At the r²SCAN+rVV10 level, Cs3 S3 Sb1 (#198) shows a volume of 38.1 Å³ per atom.
When O5 Ta2 (Pmmm) is measured, the volume is 12.73 Å³/atom (diffraction). According to r2SCAN, O5 Ta2 (#62) has a volume of 17.8 Å³ per atom.
According to r²SCAN+rVV10, Ca1 Sb4 Sr5 (#12) has a volume of 37.8 Å³ per atom.
According to r²SCAN+rVV10, LiPb2US5 (Cmc21) has a volume of 24.1 Å³ per atom.
At the r2SCAN level, Be1 Ni3 Si4 (#166) shows a volume of 11.8 Å³ per atom.
At the r2SCAN level, ReO3-type CaZrF6 shows a volume of 19.4 Å³ per atom.
At the r²SCAN+U+rVV10 level, Cl6 Fe2 Pd1 (#15) shows a volume of 23.8 Å³ per atom.
When Cu2HgSnSe4 (I-42m) is measured, the volume is 24.25 Å³/atom (diffraction). According to r²SCAN+rVV10, stannite Cu2HgSnSe4 (I-42m) has a volume of 24.3 Å³ per atom.
According to r2SCAN, As3 Ni4 Sb1 Y2 (#115) has a volume of 16.7 Å³ per atom.
As measured, K2 Se6 Sn2 Zn1 (P4/ncc) has a volume of 29.55 Å³/atom (293 K, diffraction). At the HSEsol level, K2 Se6 Sn2 Zn1 (#130) shows a volume of 29.6 Å³ per atom.
According to r²SCAN+rVV10, CsAuBr3 (C2/m) has a volume of 34.2 Å³ per atom.
According to r2SCAN, Sr4Zn8SnGeSi6 (I-42m) has a volume of 19.9 Å³ per atom.
According to r²SCAN+rVV10, As2 Ra1 U1 (#166) has a volume of 31.5 Å³ per atom.
At the r2SCAN level, C14 TmOs2 shows a volume of 17.4 Å³ per atom.
At the r²SCAN+rVV10 level, Bi3 Ce1 K3 S8 (#166) shows a volume of 28.5 Å³ per atom.
At the r2SCAN level, Co2 In1 Sc2 (#127) shows a volume of 17.4 Å³ per atom.
According to rev-vdW-DF2, S1 Se1 Zr1 (#156) has a volume of 23.8 Å³ per atom.
At the r2SCAN level, Cu2 O2 Zn1 (#29) shows a volume of 12.2 Å³ per atom.
At the r²SCAN+rVV10 level, Cl12 Cs4 Cu1 P2 (#12) shows a volume of 28.2 Å³ per atom.
At the r2SCAN level, C1 Ca3 Ir2 (#15) shows a volume of 21.3 Å³ per atom.
As measured, Au1 Ca2 N1 (Cmcm) has a volume of 19.89 Å³/atom (diffraction). At the LDA level, Au1 Ca2 N1 (#166) shows a volume of 18.7 Å³ per atom.
According to OFR2, Mg1 Pb1 Y1 Zn2 (#119) has a volume of 21.0 Å³ per atom.
At the MACE-MPA-0 (machine-learned potential) level, Al3 N1 O6 P1 Sc3 (#8) shows a volume of 12.2 Å³ per atom.
According to r²SCAN+U+rVV10, Cl5 K1 Mn1 Sr1 (#15) has a volume of 31.1 Å³ per atom.
At the SCAN+rVV10 level, La1 Os1 Si3 (#107) (under biaxial strain of -1% in the (001) plane) shows a volume of 17.8 Å³ per atom.
According to HSE06, As1 Bi3 Ga3 In1 (#160) has a volume of 31.2 Å³ per atom.
In the lab, Be1 N2 Si1 (Pna21) shows a volume of 8.36 Å³/atom (diffraction). According to r2SCAN, Be1 N2 Si1 (#115) has a volume of 8.3 Å³ per atom.
According to HSE06, Ge4 Hf1 Ni6 (#187) has a volume of 12.9 Å³ per atom.
According to r²SCAN+rVV10, Cl5 In1 K2 Sr1 (#36) has a volume of 33.6 Å³ per atom.
At the r2SCAN level, Al1 Cu1 Pt1 Rh1 (#216) shows a volume of 13.3 Å³ per atom.
According to r2SCAN, Ni3 Sc2 Si5 (#72) has a volume of 13.9 Å³ per atom.
According to PET-OMAD-S (machine-learned potential), Y3Ni2Ag3 (P-62m) (+2% biaxial strain in the (0001) plane) has a volume of 19.9 Å³ per atom.